Calculated properties

[r2SCAN+U] Lu2CoGaO6 (space group P31m, trigonal) (remark: the magnetic order is undecided): total magnetic moment per atom = 0.20 μB/atom
[PET-OMAD-S+D3(BJ) (machine-learned potential)] Bi2BrI5 (space group Cm, monoclinic), nanosheet, 1L: ΔEf = -0.73 eV atom⁻¹
[r²SCAN] K2UTiO6 (space group C2/m, monoclinic): total magnetic moment per atom = 0.00 μB/atom
[PBEsol] Sc3Si5-contacted silicon at a doping level of 3×10²⁰/cm³: energy depth of EF within the slab's own electronic bands = 0.020 eV
[r2SCAN+rVV10] KPdAlBr6 (space group P21/m, monoclinic): atomic volume = 31.8 A^3/atom
[PBEsol] LiBeSb (space group P4/nmm): directionally averaged hole effective mass (harmonic mean) = 0.222 m_e, modulus of rigidity (Hill average) = 23.02 GPa, polycrystalline Young's modulus (Hill) = 58.51 GPa, second-order elastic constant C11 = 121.5 GPa, second-order elastic constant C12 = 7.76 GPa
[derived from G0W0@r2SCAN] SrGeO3 (space group Pm-3m), start: r²SCAN: distance of the one-shot GW band gap from 2.3 eV = 0.29 eV
[GW (G0W0@PBE)] 2H-tin disulfide, under biaxial strain of +0.8% in the (0001) plane: computed minimum vertical band gap = 2.224 eV [observed: unstrained SnS2 (CdI2 type (C6), P-3m1): smallest direct gap 2.88 eV (direct transition, optical absorption)]
[PBEsol] zircon-type yttrium orthovanadate: second-order elastic constant C33 = 317.3 GPa, second-order elastic constant C44 = 45.84 GPa, Poisson's ratio νH in the Hill approximation = 0.337, isotropic aggregate VP = 6.921 km/s, polycrystalline transverse sound velocity = 3.434 km/s, Debye characteristic temperature from elastic data = 486.1 K [observed: C33 313.7 GPa (zircon, 300 K, ultrasonic), C44 48.2 GPa (zircon, 300 K, ultrasonic); YVO4 (I41/amd): Poisson's ratio 0.33 (single crystal, Nd-doped)]
[r²SCAN] Ti2WAl2C4 (space group P63/mmc): ΔEf = -0.45 eV atom⁻¹
[r²SCAN] Hf3Zr3RhIn2 (space group P-62m, hexagonal): logarithmic average phonon frequency ω_log in r2SCAN = 9.6 meV, λL (clean limit, r2SCAN) = 80 nm, coherence length ξ of the defect-free superconductor = 37 nm, spread of SC gap Δ(k) over the FS, r2SCAN = 79 %, r2SCAN-calculated λ × mean-squared phonon energy = 134 meV²
[MACE-MPA-0 (machine-learned potential)] Au5Pd (space group R32, rhombohedral): atomic volume = 17.6 A^3/atom
[PBEsol, for the best-conducting or the mean polarisation] TiNbB2Cl2 (space group P3m1, trigonal), wavelength: 633, thickness: 10: lowest plasmon energy for the electric field along the most conductive direction or averaged over directions = 9.40 eV
[PBEsol] RhPt4SnP (space group P4/mmm, tetragonal): atomic volume = 15.3 A^3/atom
[r2SCAN+U] Mg(BF4)F (space group Cmc21, orthorhombic): atomic volume = 13.7 A^3/atom
[r2SCAN+U] CsCuMnF6 (space group P-1, triclinic): atomic volume = 15.6 A^3/atom